## Nb2UK3O9 (P-3m1)
r2SCAN+U results
net magnetic moment: 0.07 μB/atom

## 4H-silicon carbide (P63mc), v_Si-v_Si complex
HSE06 hybrid DFT results
remark: v_Si–v_Si(-2) can rearrange into a lower defect; v_Si can rearrange into a lower defect
binding energy (positive if they attract) (v_Si(-1) + v_Si(-1) → v_Si–v_Si(-2)): -0.67 eV

## P42/mnm IrO2(110) on Fddd SrN6(011)
r2SCAN+rVV10 results
remark: this method failed a lab check: work of separation
work of separation: 1.66 J/m²

## MoP(10-11) (P-6m2)/InF3(0001) (R-3c)
r2SCAN+rVV10 results
remark: this method failed a lab check: work of separation
work of separation: 1.13 J/m²

## AgGeSiTe4 (C2/c)
r2SCAN+rVV10 results
calculated least direct gap: 0.50 eV

## GaSe (P-6m2), As on Se's site, site 2i at 2/3 1/3 0.15
r2SCAN+rVV10 with HSE06 band edges results
transition level above valence band (0/-1): 0.06 eV
transition level below conduction band (0/-1): 1.78 eV

## Hg4BeTe5 (I-4), +2.4% (001) biaxial strain, out-of-plane dimension fixed
r2SCAN meta-GGA results
mean distance to the nearest neighbour: 2.693 Å
shortest distance from Te to its first shell of neighbours: 2.514 Å
longest distance from Te to its first shell of neighbours: 2.873 Å

## SnGaAgTe4 (I-4)
r2SCAN+rVV10 results
energy above hull: 11 meV/atom
cohesive energy: 3.06 eV/atom
density: 5.83 g/cm³
formation energy with spin-orbit coupling: -0.244 eV/atom

## Zr4ScN5 (C2/m), spin-orbit: if heavy
phonons alone in r2SCAN, at 300 K results
phonon-limited resistivity at 300 K: 16.59 μΩ cm
mean free path of electrons at 300 K in r2SCAN, with any correction for spin-orbit coupling: 5.7 nm

## Rh3Mn2Ti (P4/mmm)
r2SCAN meta-GGA results
field gradient Vzz (Ti): 1.52 ×10²¹ V/m²
field gradient's asymmetry (Ti): 0.00
quadrupole coupling size (Ti): 9.10 MHz
highest NQR line (Ti): 1.95 MHz
field gradient Vzz (Mn): -0.18 ×10²¹ V/m²
field gradient's asymmetry (Mn): 0.00

## ZrP2Se6 (R3)
r2SCAN and r2SCAN+rVV10 results
largest Pockels coefficient: 2.49 pm/V
largest n3r: 60.7 pm/V
largest n3r over the permittivity along the field: 4.90 pm/V

## alpha-titanium(III) oxide
r2SCAN, for its lowest face results
surface energy: 1.26 J/m²
work function: 2.93 eV
expt.: work function = 3.9 eV (single crystal, (10-12) face, UHV cleaved)

## CoAg2Br4 (I-42m)
BEEF-vdW results
calculated band gap: 1.03 eV

## GaGeF5 (Immm)
HSE06 hybrid DFT results
electronic permittivity: 2.54
refractive index: 1.59
birefringence: 0.062
reflectance below the gap: 0.052
electronic polarisability: 8.01 Å³ per formula unit

## Pt6Pd2Ir (C2/m)
r2SCAN meta-GGA results
mean field temperature: 79 K
Curie Weiss temperature: 71 K

## CeFrS2 (P63/mmc)
r2SCAN+rVV10 results
mean Bader basin volume (Fr): 40.6 Å³
mean Bader basin volume (Ce): 20.9 Å³
mean Bader basin volume (S): 33.7 Å³

## NaLaC2O6 (Pmc21)
an estimate of Ce³⁺'s light (PBEsol ΔSCF and a learned potential's force constants, scaled to measurement) results
estimated energy of Ce³⁺'s 5d-4f emission: 3.30 eV

## AgGeSb (P63mc)
MACE-MPA-0 (machine-learned potential) results
remark: without LO-TO splitting
highest zone-center phonon frequency: 139 cm-1

## ZrCl2(0001) (R3m)/TeO2(100) (P41212)
r2SCAN+rVV10 results
work of separation: 0.19 J/m²
shortest distance across: 3.34 Å
interface dipole: -0.06 eV

## LiSbSeS (Cc)
r2SCAN meta-GGA results
formation energy: -0.73 eV/atom

## ordered Cd0.5Zn0.5S (I-42d)
r2SCAN meta-GGA results
rms displacement along one axis at 298 K (Cd): 0.120 Å
rms displacement along one axis at 298 K (Zn): 0.110 Å
rms displacement along one axis at 298 K (S): 0.101 Å

## ZrSbSe4 (C2/m)
r2SCAN+rVV10 results
states at Fermi level with spin-orbit coupling: 0.36 per eV per atom

## tetragonal spinel zinc germanate
r2SCAN meta-GGA results
nearest neighbours (Ge–O): 1.86 Å
nearest neighbours (Zn–O): 1.96 Å

## NiMg2Ba (Cmcm)
r2SCAN meta-GGA results
plasma frequency: 3.51 eV
rms Fermi velocity: 4.26 ×10⁵ m/s
resistivity times mean free path: 18.9 ×10⁻¹⁶ Ω m²
lowest plasma frequency: 2.75 eV
highest plasma frequency: 3.86 eV
resistivity times mean free path along best axis: 15.2 ×10⁻¹⁶ Ω m²